Q: What does r2SCAN give for a disordered solid solution of Ca0.35Sr0.65WO4 (I41/a, no. 88)?
A: The V/N is 14.1 A^3/atom.

Task: estimate the r2SCAN result for PdPt5 (P4/mmm, no. 123).
Answer: V/N 15.2 A^3/atom

Q: What does HSE06 give for KRbNaInF6 (F-43m, no. 216)?
A: The V/N is 16.4 A^3/atom.

Task: estimate the LDA result for IrPt2Sn (P4/mmm).
Answer: V/N 15.6 A^3/atom

Q: What does r2SCAN+rVV10 give for C12H8N6 (P21/c, no. 14)?
A: The V/N is 9.3 A^3/atom.

Task: estimate the BEEF-vdW result for tetragonal InTe (+1.6% [001] uniaxial strain).
Answer: V/N 35.6 A^3/atom
When unstrained InTe (Fm-3m) is measured, the volume is 29.22 Å³/atom (diffraction).

Task: estimate the r2SCAN result for BaCuAgGe2 (I-4m2, no. 119).
Answer: V/N 21.6 A^3/atom

Task: estimate the r2SCAN+rVV10 result for RaAu2F12 (P-4m2, no. 115).
Answer: V/N 17.4 A^3/atom

Task: estimate the r2SCAN result for CoNi9Sb2 (P4/mmm, no. 123).
Answer: V/N 12.0 A^3/atom

Q: What does r2SCAN give for Sc4PdCuGa2 (R-3m, no. 166)?
A: The V/N is 18.1 A^3/atom.

Q: What does rVV10 give for C6H2F4O2 (P21/c, no. 14) (under 1.5 GPa)?
A: The V/N is 9.7 A^3/atom.

Task: estimate the vdW-DF3-opt2 result for HfPo2Te3 (Cmcm).
Answer: V/N 34.6 A^3/atom

Q: What does B3LYP give for D8₈ Mn5Si3?
A: The V/N is 13.6 A^3/atom.
In the lab, it shows a volume of 12.44 Å³/atom (diffraction).

Q: What does MACE-MPA-0 (machine-learned potential) give for IrNi5 (C2/m, no. 12)?
A: The V/N is 11.6 A^3/atom.

Task: estimate the PET-OMat-S (machine-learned potential) result for Mg5SSe4 (Immm, no. 71) (+1.2% [010] uniaxial strain).
Answer: V/N 20.4 A^3/atom

Q: What does rVV10 give for CSe2 (Cmce) (at 2 GPa)?
A: The V/N is 24.1 A^3/atom.

Task: estimate the r2SCAN result for In3Al2P2As3 (Imm2, no. 44).
Answer: V/N 25.0 A^3/atom

Q: What does r2SCAN+rVV10 give for IrPt5Ni3 (P31m, no. 157)?
A: The V/N is 13.8 A^3/atom.

Task: estimate the r2SCAN result for Zr2Mn4P3 (P-62m, no. 189).
Answer: V/N 13.9 A^3/atom

Task: estimate the r2SCAN+rVV10 result for fcc Cu.
Answer: V/N 11.3 A^3/atom
Experiment gives it a volume of 11.50 Å³/atom (diffraction).

Q: What does PET-OMat-S (machine-learned potential) give for MnCoZn2 (I4/mmm) (at 9 GPa)?
A: The V/N is 12.1 A^3/atom.

Task: estimate the r2SCAN result for Mg2RhGe (P63/mmc, no. 194).
Answer: V/N 17.3 A^3/atom

Q: What does r2SCAN give for K2TaNb3O11 (P1, no. 1)?
A: The V/N is 12.6 A^3/atom.

Task: estimate the OFR2 result for Ti2VAu (P42/mmc, no. 131).
Answer: V/N 15.4 A^3/atom

Task: estimate the r2SCAN+rVV10 result for Ag2CuSbSe4 (I-4, no. 82).
Answer: V/N 25.4 A^3/atom

Task: estimate the r2SCAN result for YPd2In7 (I4/mmm, no. 139).
Answer: V/N 22.8 A^3/atom

Q: What does r2SCAN give for Ba4ZrO6 (R-3c, no. 167)?
A: The V/N is 18.4 A^3/atom.

Task: estimate the rVV10 result for Au2HfAl (Fm-3m, no. 225).
Answer: V/N 18.5 A^3/atom

Q: What does r2SCAN give for Cu3Al20Sb21 (P3, no. 143)?
A: The V/N is 28.3 A^3/atom.

Q: What does r2SCAN give for a disordered solid solution of Y0.767Sc0.233Si (Cmcm, no. 63)?
A: The V/N is 20.9 A^3/atom.

Q: What does r2SCAN give for YAgScGaO5 (P31m)?
A: The V/N is 13.2 A^3/atom.

Task: estimate the MS-PBEl result for PtNi2Si (I-4m2).
Answer: V/N 11.8 A^3/atom